First-principles data

Calculations on monoclinic Pr$_2$Te$_4$O$_{11}$ in C2/c, monoclinic with BLYP yield an enthalpy of formation of -1.80 eV/atom.
With HSE06+BSE, we obtain for an atomically thin sheet of rhombohedral Sr$_2$TeBr$_2$ in R$\bar{3}$m, rhombohedral (1L) an E$_b$ (lowest direct exciton) of 1.016 eV and a photon energy of the first optically allowed exciton resonance of 3.070 eV.
Calculations on Ti2CoNiPt2Al2 in P-4m2 with r²SCAN yield a bulk modulus of 191 GPa.
With r2SCAN+U+rVV10, we obtain for FrVBr3 in P63/mmc a size of the spin moment per vanadium atom with spin-orbit interaction included of 2.55 Bohr magnetons.
Calculations on trigonal Nb$_2$HfC$_3$ in P$\bar{3}$m1, trigonal with r²SCAN yield a mean atomic volume of 11.6 A^3/atom.
Calculations on monoclinic In$_4$YI$_7$ in C2/m, monoclinic with r2SCAN+rVV10 yield a mean atomic volume of 40.3 A^3/atom.
Calculations on perovskite-type NbRbO$_3$ in Amm2, orthorhombic with RPA@r2SCAN yield an enthalpy of formation of -2.64 eV/atom.
With r²SCAN, we obtain for monoclinic MoNa$_2$O$_2$F$_4$ in P2$_1$/c, monoclinic a density-of-states mass of conduction electrons of 27 m0, an effective DOS N$_c$ (T = 300 K) of 3.6e+21 cm^-3, an energy separation to the next conduction band of 0.00 eV, a hole effective mass of 12 m0, a m$_{dh}$* of 7.9 m0 and a valence band effective density of states N$_v$ at 300 K of 5.5e+20 cm^-3.
Calculations on Ge6S5Te in C2/m with r2SCAN-L (remark: doubtful: it includes the strain energy of another functional's geometry) yield an enthalpy of formation of -0.14 eV/atom.
Calculations on p-type transport in trigonal ScAgBaF$_6$ in P$\bar{3}$1c, trigonal with HSE06+SOC (remark: The holes are so heavy that they may hop rather than move in bands, which the calculation assumes) yield a thermoelectric power at 900 K and a carrier density of 1e+18 cm⁻³ of 873 μV/K, a thermoelectric power at 900 K and a carrier density of 1e+19 cm⁻³ of 674 μV/K, a thermoelectric power at 900 K and a carrier density of 1e+20 cm⁻³ of 476 μV/K and a thermoelectric power at 900 K and a carrier density of 1e+21 cm⁻³ of 274 μV/K.
Calculations on orthorhombic YSF in Pnma, orthorhombic with r²SCAN yield a mean atomic volume of 20.5 A^3/atom. When YSF (P63/mmc) is measured, the volume is 19.75 Å³/atom (diffraction).
With HSE06+SOC, we obtain for p-type transport in tetragonal NaKO in P4/nmm, tetragonal a thermoelectric power at 300 K and a carrier density of 1e+18 cm⁻³ of 718 μV/K, a thermoelectric power at 300 K and a carrier density of 1e+19 cm⁻³ of 521 μV/K, a thermoelectric power at 300 K and a carrier density of 1e+20 cm⁻³ of 326 μV/K and a thermoelectric power at 300 K and a carrier density of 1e+21 cm⁻³ of 151 μV/K.
With MACE-MPA-0 (machine-learned potential), we obtain for YSbO3 in R3m a lowest optical phonon frequency at Γ (imaginary shown as negative) of 127.9 1/cm.
With r2SCAN+rVV10, we obtain for the orthorhombic SrSnO$_3$(010)/orthorhombic KNbO$_3$(100) interface an ideal work of separation (W$_{sep}$) of 1.12 J/m2, a minimum distance across the interface d$_{min}$ of 2.11 Å and an interface dipole (ID) of 2.53 eV.
With r2SCAN+rVV10, we obtain for monoclinic C$_{12}$H$_{13}$NOS in P2$_1$, monoclinic a zz component of the O electric-field-gradient tensor in its principal axis system of -15.2 ×10²¹ V/m², an electric field gradient asymmetry η at the oxygen nucleus of 0.04, an absolute value of eQV_zz/h at the oxygen nucleus of 9.43 MHz, a frequency of the uppermost O NQR line of 2.83 MHz, a zz component of the N electric-field-gradient tensor in its principal axis system of -5.60 ×10²¹ V/m² and an electric field gradient asymmetry η at the nitrogen nucleus of 0.13.
Calculations on F on S's site in ZrP2S6 in P42/m (site 4j at 0.18 0.84 0) with HSE06 yield a (+1/-1) defect level above the top of the valence band of 1.58 eV and a (+1/-1) defect level below the bottom of the conduction band of 0.93 eV.
Calculations on tetragonal MnCu$_2$TlTe$_4$ in I$\bar{4}$2m, tetragonal with r2SCAN+rVV10 yield a mean atomic volume of 28.9 A^3/atom.
With r²SCAN, we obtain for tetragonal CrCuSr$_2$O$_3$S in P4/nmm, tetragonal an average on-site IFC (Sr) of 120 N/m, an average on-site IFC (Cu) of 38 N/m, an average on-site IFC (Cr) of 345 N/m, an average on-site IFC (O) of 170 N/m and an average on-site IFC (S) of 104 N/m.
Calculations on tetragonal Sc$_2$Ba$_3$O$_5$F$_2$(001) surface in I4/mmm, tetragonal (F termination above Ba, from the bulk band edges) with r²SCAN yield a surface ionization energy of 3.52 eV.
With HSE06+SOC, we obtain for CB electrons in orthorhombic MgSrF$_4$ in Cmc2$_1$, orthorhombic a maximum power factor divided by relaxation time at 300 K of 3.1 ×10¹⁰ W/(m K² s), a maximum power factor divided by relaxation time at 600 K of 8.7 ×10¹⁰ W/(m K² s) and a maximum power factor divided by relaxation time at 900 K of 16 ×10¹⁰ W/(m K² s).
With r2SCAN+U, we obtain for monoclinic CuAc$_4$O$_7$ in C2/m, monoclinic a magnetic moment of 0.00 Bohr magnetons per atom.
Calculations on orthorhombic La$_4$O$_4$Se$_3$ in Amm2, orthorhombic (at T = 300 K) with r²SCAN yield a phonon frequency below which 50% of the heat is carried of 50 1/cm and a phonon frequency below which 90% of the heat is carried of 173 1/cm.
With BEEF-vdW, we obtain for rhombohedral ZnPdY$_2$O$_6$ in R$\bar{3}$, rhombohedral a mean atomic volume of 12.3 A^3/atom.
With DD-RSH-CAM, we obtain for an interstitial aluminum atom ($\mathrm{Al_{i}}$) in tetragonal HfSiO$_4$ in I4$_1$/amd, tetragonal a (+3/+1) defect level above the top of the valence band of 6.04 eV and a (+3/+1) defect level below the bottom of the conduction band of 2.87 eV.